Crystal  Symmetry  Case  Functional  Remark  Result  expt.
PaNaRbS3  P21/m  -  DFT-HSE06  -  calculated bandgap energy 1.90 eV  -
Al2Co3B2  Cmmm  -  DFT-r2SCAN  -  modulus of rigidity 124 GPa; elastic modulus 310 GPa  -
ZrHf3C4  P4/mmm  -  WC  -  formation enthalpy -0.99 eV/atom  -
Al2MnBr2Cl6  C2/m  -  DFT-HSE06  -  calculated minimum direct band gap 5.35 eV  -
SnAg2F8  C2/m  -  DFT-r2SCAN  -  stiffness matrix element C11 114 GPa; stiffness matrix element C12 25.3 GPa; stiffness matrix element C13 24.1 GPa; stiffness matrix element C22 113 GPa; stiffness matrix element C23 37.2 GPa; stiffness matrix element C33 65.2 GPa  -
AgAu4In  C2/m  -  DFT-r2SCAN  -  volume-normalized absorption cross section of a small nanosphere in water (400–700 nm) 26 μm²/μm³; volume-normalized absorption cross section of a small nanosphere in water (700–1350 nm) 1.7 μm²/μm³  -
FeCeBr6  P-31m  -  DFT-HSE06  -  largest absolute integrated magnetization in any Fe atomic sphere 3.67 μB  -
zinc-blende InP  F-43m  interstitial Zn, in the growth that favours it most  r²SCAN+rVV10 with HSE06 band edges  further charges may be stable  ΔHf (EF = E_VBM + Eg/2) 1.36 eV  -
CuSr2O2Cl2  I4/mmm  -  DFT-HSE06  -  calculated minimum direct band gap 3.55 eV  -
CB4Cl6O  R3m  -  r²SCAN+D3(BJ)-ATM  -  volume 21.5 Å^3/atom  volume = 22.69 Å³/atom (292 K, diffraction)
Au2BaGeS4  I222  -  r²SCAN+rVV10 and r²SCAN  -  Raman shift of the strongest line 54 cm^-1; percentage contribution of the strongest mode to the total integrated Raman intensity 29; absolute Raman scattering efficiency of the strongest line 2700 ×10⁻⁹ per cm per sr; total Raman scattering efficiency S 9300 ×10⁻⁹ per cm per sr; average electronic permittivity εel 6.25  -
TiHfO4  P2/c  at the lattice parameters of HfZrO4  HSE06+BSE  -  lowest direct exciton binding energy 0.575 eV; first bright exciton energy EX 3.646 eV; index of refraction n at a wavelength of 589 nm accounting for electron-hole attraction 2.358  TiHfO4 (orthorhombic, Pbcn): refractive index = 2.08 (film, at 550 nm, as deposited, XPS Hf:Ti 0.48:0.52)